When I (Cmce) is measured, the band gap is 1.35 eV (electrical and photoconductivity measurements). At the r²SCAN+rVV10 level, elemental iodine (I) (Pnma) shows a calculated least direct gap of 1.22 eV.
According to r²SCAN+U, KCoO2 (P21) has a calculated least direct gap of 1.79 eV.
At the HSE06 hybrid DFT level, AsKS2 (Cc) shows a calculated least direct gap of 3.09 eV.
According to HSE06 hybrid DFT, TaI3Br2 (P-1) has a calculated least direct gap of 2.06 eV.
At the HSEsol level, BaSrI4 (I41/amd) shows a calculated least direct gap of 3.99 eV, a calculated band gap with spin-orbit coupling of 3.94 eV, a density of 4.66 g/cm³ and an energy above competing phases of 28 meV/atom.
According to HSE06 hybrid DFT, Cl6HgZn2 (P1) has a calculated least direct gap of 4.18 eV.
At the r²SCAN+rVV10 level, HgPt2I6 (P21/c) shows a calculated least direct gap of 1.42 eV.
According to HSE06 hybrid DFT, BaNiO2 (Cmcm) has a calculated least direct gap of 2.61 eV.
At the GGA-PBEsol level, BiO2Tl (I-4) shows a calculated least direct gap of 2.14 eV.
When RuP4 (r, CdP4 type, P21/c) is measured, the band gap is 0.38 eV (powder, 300 to 500 K, thermal gap, twice the resistivity activation energy, resistivity vs temperature). According to HSE06 hybrid DFT, ruthenium tetraphosphide (RuP4) (C2/c) has a calculated least direct gap of 1.67 eV.
According to HSE06 hybrid DFT, Ca5I10Pb2S2 (P3m1) has a calculated least direct gap of 2.27 eV.
At the r2SCAN meta-GGA level, Cs3NiO6 (P-1) shows a calculated least direct gap of 0.39 eV.
At the HSE06 hybrid DFT level, Cu2MgTe2 (P-3m1) shows a calculated least direct gap of 1.90 eV.
According to HSE06 hybrid DFT, RbSc5Te8 (C2/m) has a calculated least direct gap of 1.18 eV.
According to HSE06 hybrid DFT, YOBr (C2/m) has a calculated least direct gap of 5.62 eV.
According to HSE06 hybrid DFT, tin(IV) hydride (SnH4) (C2/c) has a calculated least direct gap of 6.44 eV.
At the HSE06 hybrid DFT level, perovskite sodium magnesium hydride shows a calculated least direct gap of 4.54 eV.
According to HSE06 hybrid DFT, PbSb2Te4 (R-3m) has a calculated least direct gap of 0.61 eV.
At the HSE06 hybrid DFT level, CuI2SbSr2 (R3m) shows a calculated least direct gap of 2.04 eV.
At the HSE06 hybrid DFT level, O4Ra2Sn (I4/mmm) shows a calculated least direct gap of 4.30 eV, a density of 8.70 g/cm³ and an energy above competing phases of -39 meV/atom.
According to HSE06 hybrid DFT, In3AsSe3 (R3m) has a calculated least direct gap of 1.37 eV.
According to HSE06 hybrid DFT, I2Se2V (C2/m) has a calculated least direct gap of 2.04 eV.
At the HSE06 hybrid DFT level, O3VZn (Cmcm) shows a calculated least direct gap of 4.02 eV.
As measured, Li3PO4 (Pnma) has an optical gap of 8.37 eV (single crystal, 78 K, optical absorption edge at K = 100 cm-1). At the HSE06 hybrid DFT level, beta-Li3PO4 (Pmn21) shows a calculated least direct gap of 8.21 eV.